Simulation summary

rhombohedral Cd$_3$Zn$_4$Se$_7$ (No. 160), (0001) biaxial strain, ε = +1% by GGA-PBEsol (remark: without LO-TO splitting) → highest optical phonon frequency at Γ 234 1/cm
trigonal Ca$_{10}$(PO$_4$)$_6$Se (No. 147), mobile holes (h⁺) by HSE06+SOC (remark: The holes are so heavy that they may hop rather than move in bands, which the calculation assumes) → Seebeck coefficient at room temperature and a carrier concentration of 1e+18 cm⁻³ 688 uV/K, Seebeck coefficient at room temperature and a carrier concentration of 1e+19 cm⁻³ 489 uV/K, Seebeck coefficient at room temperature and a carrier concentration of 1e+20 cm⁻³ 289 uV/K, Seebeck coefficient at room temperature and a carrier concentration of 1e+21 cm⁻³ 73 uV/K
monoclinic AgGaCl$_5$ (No. 15) by r2SCAN+rVV10 → volume per atom 26.6 Å3/atom
monoclinic YMgNi (No. 12) by r²SCAN → ρλ product along the least favorable axis 23.3 ×10⁻¹⁶ Ω m²
platinum diarsenide (100) with a silicon carbide (100) (F$\bar{4}$3m) overlayer by r2SCAN+rVV10 → shortest distance across the interface 1.96 Å
SrCu2Zn (R3m) by r²SCAN → shortest Cu–Cu bond length 2.46 Å, first-neighbor distance r(Cu–Zn) 2.48 Å, first-neighbor distance r(Sr–Zn) 3.04 Å
cubic Cs$_2$SrPuO$_6$ (No. 225) by r²SCAN → lattice vibrational free energy at 50 K 45 meV atom⁻¹, lattice vibrational free energy at 100 K 41 meV atom⁻¹, lattice vibrational free energy at 200 K 24 meV atom⁻¹, lattice vibrational free energy at 298 K -3 meV atom⁻¹, lattice vibrational free energy at 600 K -124 meV atom⁻¹, lattice vibrational free energy at 1000 K -342 meV atom⁻¹
monoclinic Tl$_2$Pu$_2$TiS$_6$ (No. 12) by r2SCAN+rVV10 → total magnetic moment per atom 0.91 μ_B/atom
orthorhombic PrNiSi$_2$ (No. 63) by r²SCAN → EFG tensor eigenvalue V$_{zz}$ for Ni -0.90 ×10²¹ V/m², Ni quadrupolar asymmetry parameter η$_Q$ 0.88, absolute value of the nuclear quadrupole coupling constant of nickel 3.54 MHz, highest Ni NQR frequency 1.99 MHz
molybdenum(110)/single-layer zirconium disulfide contact by r2SCAN+rVV10 with HSE06 band edges (remark: the sheet didn't stay whole; this method failed a lab check: a barrier's change between two contacts, against spectra) → n-type Schottky barrier height 0.642 eV, p-type Schottky barrier height 1.34 eV
VCo2Ir (P4/mmm) by r²SCAN → volume per atom 12.0 Å3/atom
monoclinic KZnSbS$_3$ (No. 11) by r2SCAN+rVV10 → formation energy relative to the convex hull 57 meV atom⁻¹, atomisation energy per atom 3.29 eV/atom, density 3.37 g/cm³, SOC-corrected formation energy -0.842 eV/atom
hexagonal Y$_3$NiPd$_2$In$_3$ (No. 189) by r²SCAN → bulk elastic modulus 94 GPa
Pnnm CaBr2(100) on C2/c SrGeO3(10-1) by r2SCAN+rVV10 with HSE06 band edges → valence band lineup (CaBr$_2$ measured from SrGeO$_3$) 0.563 eV, conduction band lineup (CaBr$_2$ measured from SrGeO$_3$) 1.18 eV
triclinic HoPSe$_4$ (No. 2) by r2SCAN+rVV10 shifted to the HSE06 gap (remark: 4f levels left out) → calculated excess of the optical onset over the energy gap 0.44 eV, photon energy at which the direct absorption coefficient reaches 10 μm⁻¹ 3.14 eV, α$_{direct}$ at λ = 589 nm 0.61 per μm, theoretical maximum power conversion efficiency of a 0.5 μm thick solar cell from direct absorption 14.9 %
Al3As2Sb (Imm2) by GGA-PBEsol → wavenumber of the lowest-lying optical phonon at the Brillouin zone centre (negative if imaginary) 70.95 1/cm
CsCl-type ScPt by revTPSS → enthalpy of formation -1.16 eV/atom; vs measured: formation enthalpy = -1.086 eV/atom
tetragonal Sr$_2$Zn$_4$AlSi$_3$ (No. 115), (0 0 1)-oriented surface, top layer Sr, then Si and, on the other side, top layer Zn, then AlSi by r²SCAN → average surface energy of the two slab faces 1.10 J/m², directionally averaged mean tensile surface stress f 0.1 N/m
tetragonal MgFe$_2$As$_2$ (No. 115) by r²SCAN → density 4.77 g/cm³, energy relative to competing phases 97 meV atom⁻¹, atomisation energy per atom 3.58 eV/atom
copper indium diselenide (101) with a MgAl$_2$C$_2$(0001) overlayer by r2SCAN+rVV10 → work of separation W$_{sep}$ 0.853 J/m², shortest distance across the interface 2.26 Å, interfacial dipole shift -1.71 eV
tetragonal YCuAs$_2$ (No. 129), (1 0 1)-oriented surface by r²SCAN → γ$_{surf}$ 1.05 J/m²
rhombohedral Y$_2$CBr$_2$ (No. 166), freestanding sheet, 2-layer stack by TASK → surface electron affinity (EA) 4.21 eV
trigonal La$_4$Au$_2$Ag$_3$ (No. 164), (11$\bar{2}$0)-oriented surface, slab thickness = 10.2 Å by r²SCAN → γ$_{surf}$ 0.87 J/m²
rhombohedral K$_6$CdAs$_2$Se (No. 166) by G0W0 from r2SCAN (with r2SCAN's spin-orbit coupling added) → calculated lowest direct G₀W₀ quasiparticle gap including SOC 1.98 eV, calculated energy difference between the lowest direct and fundamental quasiparticle gaps (G₀W₀ including spin–orbit coupling) 0.00 eV
tetragonal PdZn$_2$Al (No. 123) by r²SCAN → ⟨q$_{Bader}$⟩(Pd) -1.27 e, ⟨q$_{Bader}$⟩(Zn) -0.04 e, ⟨q$_{Bader}$⟩(Al) 1.36 e
triclinic Sr$_2$Cu(HSeO$_3$)$_2$(SeO$_3$)$_2$ (No. 2) by r²SCAN → total magnetic moment per atom 0.00 μ_B/atom
cubic Hf$_3$VN (No. 221) by SevenNet-0 (machine-learned potential) → bulk elastic modulus 164 GPa
α-Si3N4 (P31c), S on N's site, site 6c at 0.0 0.69 0.04, in the growth that favours it most by r2SCAN with HSE06 band edges → E$_{form}$ at the VBM (q = +1) 0.04 eV, E$_{form}$ at the VBM (q = -1) 8.99 eV, E$_{form}$ at the VBM (q = -2) 13.82 eV, E$_{form}$ at the VBM (q = -3) 19.03 eV
monoclinic thallous telluride (Tl$_2$Te) (No. 12), constrained to the In$_2$Te lattice by GGA-PBEsol (remark: without LO-TO splitting) → highest optical phonon frequency at Γ 111 1/cm
orthorhombic TmPdAs (No. 62), conduction electrons by r2SCAN+SOC (remark: The undoped crystal's own electrons and holes change the coefficient by 10 μV/K or more up to 10¹⁹ per cm³ at 300 K, up to 10²⁰ at 600 K and up to 10²⁰ at 900 K, and the second set's often at heavier doping and lower temperature too. Those values hang on the gap, and on giving electrons and holes the same relaxation time. r2SCAN usually makes a gap too narrow. In the DFT code and without spin-orbit coupling, HSE06 gives these bands no gap) → Seebeck coefficient at 900 K and a carrier concentration of 1e+18 cm⁻³ -17 uV/K, Seebeck coefficient at 900 K and a carrier concentration of 1e+19 cm⁻³ -25 uV/K, Seebeck coefficient at 900 K and a carrier concentration of 1e+20 cm⁻³ -93 uV/K, Seebeck coefficient at 900 K and a carrier concentration of 1e+21 cm⁻³ -120 uV/K
AlVO3 (Pnma) by r2SCAN+SOC → magnetization due to electron spin 0.52 T
Li6Ba8Mg2NF23 (I4/mmm) by r²SCAN → enthalpy of formation -3.65 eV/atom